Calculated properties

optB88-vdW predicts that orthorhombic CaSn [Cmcm] has an average DOS within approximately ±0.2 eV of the Fermi level of 0.504 states/eV per atom. r2SCAN predicts that hexagonal Co2Al5 [P6_3/mmc] has an enthalpy of formation of -0.4 eV atom⁻¹. Experimentally, it has a formation enthalpy of -70 kcal/mol (298 K). r²SCAN+rVV10 predicts that monoclinic K2ZnBr4 [P2_1] has a ρ of 3.43 g/cm3, a formation energy with respect to competing phases of -18 meV per atom and an E_coh per atom of 2.95 eV atom⁻¹. PET-OMAD-S (machine-learned potential) predicts that rhombohedral KLaS2 [R-3m] (+4.5% biaxial strain in the (0001) plane, other dimensions held) has a total energy per atom referenced to zero strain of 30.27 meV per atom and a mean in-plane stress (negative in compression) of 3.478 GPa. r2SCAN gives rhombohedral AgAu [R-3m] a ρ of 14.56 g/cm3, a formation energy with respect to competing phases of 20 meV per atom, an E_coh per atom of 3.20 eV atom⁻¹ and a DOS(EF) of 0.26 per eV per atom. r2SCAN gives cubic perovskite SrGeO3 a volume of 11 Å^3/atom. In experiments on SrGeO3 (C2/c), the volume is 15.91 Å³/atom (293 K, diffraction). TASK gives hexagonal K3Sb [P6_3/mmc] a calculated band gap of 2.2 eV. Experimentally, it has a band gap of 1.1 eV (α). PBEsol predicts that β-Sn [I41/amd] (+2.4% biaxial strain in the (001) plane) has a ρ0λ within the basal plane of 7.620 10⁻¹⁶ Ω m², a c-axis resistivity–mean free path product of 9.016 10⁻¹⁶ Ω m² and a mean in-plane stress (negative in compression) of 1.780 GPa. r2SCAN gives orthorhombic InGaBr2 [Pmma] an electron band mass of 0.26 m_0. G0W0@r²SCAN (with r²SCAN's spin-orbit coupling added) predicts that rhombohedral GaSi2P [R3m] has a calculated Eg^dir (G0W0+SOC) of 2.11 eV and a calculated Eg,dir − Eg (G0W0+SOC) of 0.47 eV. r²SCAN+rVV10 gives tetragonal ThV2O6 [I4/mmm] a calculated band gap of 1.1 eV. r2SCAN gives CaZnOS [P63mc] a net magnetization of 0.0 μ_B/atom. PBEsol gives rhombohedral TiSiC2 [R3m] (+2% biaxial strain in the (0001) plane) a strain perpendicular to the (0001) plane of -1.115 %. PBE+U predicts that FeVMoO7 [P-1] has a calculated minimum direct energy gap of 2.19 eV. r²SCAN+U+rVV10 predicts that AgFeOBr2 [P21/m] has a ρ of 5.23 g/cm3 and a formation energy with respect to competing phases of 56 meV per atom. HSE06 predicts that rhombohedral IrSeBr [R-3] has a calculated minimum direct energy gap of 1.95 eV. G0W0@r²SCAN predicts that tetragonal Th(CN2)2 [I4/mcm] (start: r²SCAN) has a smallest vertical quasi-particle gap at the G₀W₀ level with an r²SCAN reference of 3.65 eV and a difference between the direct and fundamental band gaps (G0W0 from r2SCAN) of 0.07 eV. r2SCAN gives orthorhombic LiCeNi [Pnma] (remark: the magnetic order is undecided) a net magnetization of 0.3 μ_B/atom. r2SCAN predicts that YCuSnS3 [Cmcm] has a net magnetization of 0.0 μ_B/atom. r²SCAN gives Al-doped Si with a doping level of 10^19 cm⁻³ and a growth temperature of 1000 °C a log10 p (cm^-3) of 19.00, an acceptor energy level of 0.0334 eV and a supersaturation Δμ of -0.171 eV. BSE on r²SCAN gives monoclinic CNOF5 [Cm] a nitrogen K-edge XANES linear dichroic signal of 24.396 Mb and a BSE core-exciton binding energy of the first N K-edge peak of 10.1 eV. PBE predicts that rock-salt MgO has a volume of 10 Å^3/atom. In experiments on it, the volume is 9.34 Å³/atom (diffraction). r²SCAN+rVV10, an upper bound gives TaSbO4 [Pna21] a polar well depth of 2.9 meV per atom and a polarisation switching energy barrier Eb of 2.9 meV per atom. PET-OMat-S (machine-learned potential) gives Ti2CSn MAX phase [P6_3/mmc] (-1% uniaxial strain along [0001]) a total energy per atom referenced to zero strain of 1.369 meV per atom and a stress along the uniaxial loading direction (positive for tension) of -2.807 GPa.